Simulation summary

We ran PBE0 on O3-CrLiO2 (collinear AFM, moments changing sign from one (0001) plane to the next) and found that its largest spin moment on one atom is 2.891 μB. As measured, CrLiO2 (R-3m) has an ordered moment of 2.68 μB (for Cr, neutron diffraction). We ran HSE06 on NiAgI4 (C2, #5) (under +3% shear between [010] and [100]) and found that its largest spin moment on one atom is 1.522 μB. When FeSr2O3H (Immm, #71) is calculated with HSE12s, the largest spin moment on one atom is 4.100 μB. When InPt2Cr (P4/mmm, #123) ((001) in-plane biaxial strain of +1.2%) is calculated with WC, the largest spin moment on one atom is 3.778 μB. We ran PBEsol+U on MnVRb2F6 (Fm-3m, #225) and found that its largest spin moment on one atom is 4.657 μB. When CrAg3H6 (C2/m, #12) is calculated with LDA, the largest spin moment on one atom is 2.564 μB. We ran PBEsol+SOC on RhFeLa2O6 (R-3, #148) and found that its largest spin moment on one atom is 3.739 μB and its largest orbital moment on one atom, in size is 0.039 μB. We ran HSE06 on the (11-20) surface of CsSmS2 (R-3m) (4.2 Å film) and found that its largest spin moment on one atom is 4.971 μB. When Ir3GdC (Pm-3m, #221) is calculated with HSE06, the largest spin moment on one atom is 6.882 μB. We ran HSE06 on MnHf2Se3S3 (Cm, #8) and found that its largest spin moment on one atom is 3.726 μB. We ran LDA on a Hg_S^× center (site 1 of 4) in HgCd6S4Se3 (R3m, #160) (42-atom host supercell) and found that its largest spin moment on one atom is 0.000 μB. We ran HSE06 on GdSF (P4/nmm, #129) and found that its largest spin moment on one atom is 6.983 μB. When BiFe2SbO8 (Immm, #71) (+1.6% strain applied along the [100] axis) is calculated with TASK, the largest spin moment on one atom is 4.262 μB. We ran LDA on CrLaCl2F4 (I4/mmm, #139) (biaxially strained by +2% in the (001) plane, cell otherwise fixed) and found that its largest spin moment on one atom is 2.969 μB. When Cd2MnI6 (P-31m) (on the lattice of Ca2MnI6) is calculated with HLE17, the largest spin moment on one atom is 4.570 μB. We ran WC on CrNaSe2 (P-3m1, #164) and found that its largest spin moment on one atom is 2.816 μB. Measurements on CrNaSe2 (R-3m) find an ordered moment of 2.3 μB (for Cr, neutron diffraction). When TiMnCrO6 (P312) (+3.6% shear strain between [0001] and [1-100]) is calculated with HSE06 (remark: not the ground state), the largest spin moment on one atom is 2.910 μB. We ran HSE06 on PtSn2VSe8 (P3m1, #156) (+0.8% strain applied along the [0001] axis) and found that its largest spin moment on one atom is 1.533 μB. We ran HSE06 on LaFeC2 (Cc) (on the lattice of CeFeC2) and found that its largest spin moment on one atom is 1.782 μB. We ran v2-sregTM on URb2Br6 (Fm-3m, #225) and found that its largest spin moment on one atom is 2.107 μB. We ran PBEsol on IrSr3O6 (P2_1/c, #14) (remark: not the ground state; doubtful: two programs disagree under PBEsol) and found that its largest spin moment on one atom is 1.287 μB. When cubic perovskite OsBaO3 is calculated with HISS, the largest spin moment on one atom is 1.205 μB. We ran r2SCAN on the hexagonal Gd2O3 (0001) surface (P-3m1, #164) (11.7 Å thick layer) and found that its largest spin moment on one atom is 6.752 μB. When MoCs2F5 (P4/mmm, #123) ((001) in-plane biaxial strain of +1.5%) is calculated with r2SCAN+SOC (remark: not the ground state), the largest spin moment on one atom is 2.563 μB and the largest orbital moment on one atom, in size is 0.060 μB.